According to r2SCAN meta-GGA, orthorhombic Ta3Cu in Cmmm has a ħω_p of 5.80 eV, an rms electron group velocity at EF of 5.03 ×10⁵ m/s, a product of resistivity and mean free path of 7.99 ×10⁻¹⁶ Ω m², a smallest intraband plasma frequency of 4.85 eV, a Drude plasma energy (maximum over directions) of 6.72 eV and a ρ × λ (best axis) of 5.68 ×10⁻¹⁶ Ω m². According to r2SCAN meta-GGA, CrMn2Fe in Fm-3m has a volume per atom of 13 Å^3/atom. At the r2SCAN meta-GGA level, Ga on Zr's site next to a vacancy of O in monoclinic ZrO2 in P21/c shows a metastable E(1+/0) - E_VBM of 3.43 eV and a metastable E(0/1-) - E_VBM of 2.53 eV. At the r2SCAN meta-GGA level, tetragonal TiPdNiAu in I-4m2 shows a volume per atom of 14 Å^3/atom. According to r²SCAN with spin–orbit coupling, BaFe2C2 in I4/mmm has a magneto-crystalline anisotropy energy density K_MCA of 1.28 MJ/m³ and a MAE of 0.28 meV per magnetic atom. According to r2SCAN meta-GGA, orthorhombic Rh3Pt3Zn2 in Pmmm has a maximum ρλ over the transport axes of 10.8 ×10⁻¹⁶ Ω m². At the r²SCAN+rVV10 level, cubic CsNpS3 in Pm-3m shows a spontaneous magnetization of 0.16 T and a spin polarization of the density of states at the Fermi level of 100 %. At the N12 level, trigonal Cd4Zn2Se5Te in P3m1 (at 1 GPa) shows a volume per atom of 27 Å^3/atom. At the DFT (PBEsol) level, SrMg2P2 in I4/mmm shows an electron band mass of 0.27 m₀. According to r²SCAN+rVV10 and r²SCAN, trigonal CsCu3S2 in P-3m1 has a mean polar LO phonon energy of 14 meV. At the r2SCAN meta-GGA level, Sr2Au12Zn5 in R-3m shows a DOS at EF with SOC of 0.35 per eV per atom. According to vdW-DF2, CaNi2InZn2 in P-3m1 has a formation energy of -0.2 eV per atom. At the HSE06 hybrid DFT level, monoclinic Ca2BiScO6 in P21/c shows a largest principal value of the lattice thermal conductivity tensor at 300 K (HSE06, phonon BTE) of 4.55 W m-1 K-1. At the r2SCAN meta-GGA level, Mg4RhAg2 in R-3m shows an average Bader volume per Mg atom of 7.1 Å^3, an average Bader volume per Rh atom of 29.6 Å^3 and an average Bader volume per Ag atom of 36.8 Å^3. At the r2SCAN meta-GGA level, Hf4MnIn3 in P4/mmm shows a real part of the dielectric function at 633 nm of 2.9 and an imaginary permittivity ε″ at 633 nm of 17. At the r²SCAN with HSE06 band edges level, Ge on Te's site in BaGeTeO6 in P-6c2 (in the growth that favours it most) (remark: further charges may be stable) shows a formation energy in the -1 charge state with the Fermi level at the valence band maximum of 5.08 eV and a formation energy in the -2 charge state with the Fermi level at the valence band maximum of 7.97 eV. At the r2SCAN meta-GGA level, the (101) surface of YbAg2 in I4/mmm (ending in Yb over Ag) shows an E_vac − EF of 2.8 eV. According to r2SCAN meta-GGA, Au substituting for Ag in LaAg3Al2 in P6/mmm (16.7% Au) has a lattice constant a of 5.792 Å, a unit-cell parameter c of 4.197 Å, a mean distance between the dopant and its 8 nearest neighbours of 2.753 Å and a volumetric strain based on volume per atom of -0.133 %. At the r²SCAN+rVV10 level, Ba2Cu2ZrSe5 in C2/m (at 300 K) shows a median heat-carrier MFP of 16 nm, a thermal-conductivity-weighted median phonon group velocity of 1.9 km s⁻¹ and a median phonon scattering time for heat-carrying modes of 7.6 ps. According to HSE06 hybrid DFT, Ca2(O2)F2 in C2/m has a calculated minimum direct band gap of 5.59 eV and a calculated band gap including spin-orbit coupling of 4.92 eV. At the r²SCAN with HSE06 band edges level, Zn on Mg's site in MgO in Fm-3m (in the growth that favours it most) shows a defect formation energy E^f for a mid-gap Fermi level of 0.27 eV. According to r²SCAN+U+rVV10, triclinic LiMnCl4 in P-1 has a total magnetic moment per atom of 0.0 Bohr magnetons per atom. At the r²SCAN+rVV10 level, monoclinic Ga2TeSe2 in Cc (for T = 600 K) shows a phonon frequency below which 50% of the heat is carried of 28 1/cm and a phonon frequency below which 90% of the heat is carried of 77 1/cm. At the r²SCAN+rVV10 level, monoclinic Cs6GaSb3 in P21/m shows a ⟨q_Bader⟩(Cs) of 0.67 e, a ⟨q_Bader⟩(Ga) of 0.14 e and a ⟨q_Bader⟩(Sb) of -1.38 e. At the Boltzmann equation in r²SCAN+U level, spinel manganese ferrite in Fd-3m (remark: without scattering by spins) shows a ratio of maximum to minimum directional lattice thermal conductivity at 300 K from the Boltzmann transport equation with r2SCAN+U of 1.00, a r2SCAN+U BTE phonon thermal conductivity κph in the direction of poorest heat conduction at 300 K of 17.53 W m-1 K-1 and a mean phonon thermal conductivity κph at 300 K calculated using r2SCAN with a Hubbard U correction of 17.53 W m-1 K-1. According to r²SCAN with spin–orbit coupling, tetragonal Ag6CrSiO8 in I41/amd (remark: The undoped crystal's own electrons and holes change the coefficient by 10 μV/K or more up to 10²⁰ per cm³ at 300 K, up to 10²⁰ at 600 K and up to 10²¹ at 900 K, and the second set's often at heavier doping and lower temperature too. Those values, of which some even have their sign reversed, hang on the gap, and on giving electrons and holes the same relaxation time. r2SCAN can close a real gap. HSE06 gives these bands a gap of 0.68 eV) has a relaxation-time-normalized electrical conductivity of the undoped crystal at 300 K of 3.4 ×10¹⁸ per Ω m s, a relaxation-time-normalized electrical conductivity of the undoped crystal at 600 K of 6.0 ×10¹⁸ per Ω m s and a relaxation-time-normalized electrical conductivity of the undoped crystal at 900 K of 8.7 ×10¹⁸ per Ω m s. According to r2SCAN meta-GGA, orthorhombic PbSbO2At in Cmcm has a closest Sb–O contact distance of 2.12 Å, a closest Pb–O contact distance of 2.56 Å and a closest Pb–At contact distance of 3.46 Å. According to r2SCAN meta-GGA, tetragonal Sc5AgAu4 in P4/mmm has a Sc 3d orbital occupancy per atom of 1.9, a DOS-weighted average of E − EF over occupied Sc 3d states of -2.33 eV, an Ag 4d orbital occupancy per atom of 9.7, a DOS-weighted average of E − EF over occupied Ag 4d states of -5.32 eV, an Au 5d orbital occupancy per atom of 9.6 and a DOS-weighted average of E − EF over occupied Au 5d states of -5.23 eV. When Sn2OF2 (C2/m) is measured, the volume is 18.87 Å³/atom (diffraction). At the r²SCAN+rVV10 level, monoclinic Sn2OF2 in P21/m shows a volume per atom of 17 Å^3/atom. According to r2SCAN meta-GGA, Hf2CoRu5B2 in P4/mbm has a maximum ρλ over the transport axes of 27.1 ×10⁻¹⁶ Ω m² and a spin polarization of the current of 33 %. According to r2SCAN meta-GGA, monoclinic YAgW2O8 in C2/m has a K/μ of 2.74, a longitudinal sound velocity of 4.75 km s⁻¹, a transverse sound velocity of 2.35 km s⁻¹, a vm of 2.64 km s⁻¹, a T_Debye of 337 K and a lower limit of lattice thermal conductivity of 0.97 W m-1 K-1. According to r²SCAN+rVV10, triclinic C12H32Cl2MgN4O6 in P-1 has an average Bader volume per N atom of 11.0 Å^3, an average Bader volume per H atom of 5.7 Å^3, an average Bader volume per Mg atom of 4.6 Å^3, an average Bader volume per C atom of 8.4 Å^3, an average Bader volume per O atom of 16.5 Å^3 and an average Bader volume per Cl atom of 36.2 Å^3.